First-principles data

As measured, MnMoO4 (C2/m) has a formation enthalpy of -1190 kJ/mol (298 K, thermochemical tables). r2SCAN+U predicts that alpha-MnMoO4 [C2/m] has an E_f of -2.05 eV atom⁻¹.

r2SCAN meta-GGA gives the Ba(3d) photoemission peak of perovskite BaO₃Sn (reference: barium, in space group 229) an EB referred to the valence-band maximum (VBM) of 777.70 eV, a core-electron binding energy shift (ΔCEBE) of -2.80 eV, an initial-state CLS of -4.69 eV and a screening correction to the initial-state core-level shift of 1.89 eV.

GFN1-xTB (tight binding) predicts that GeSi5C2 [Amm2] (at 1.5 GPa) has a N(E) within ~0.2 eV of EF of 0.152 states/eV per atom.

vdW-DF-cx predicts that AlZn₃ [Cmmm] has a B0 of 81 GPa.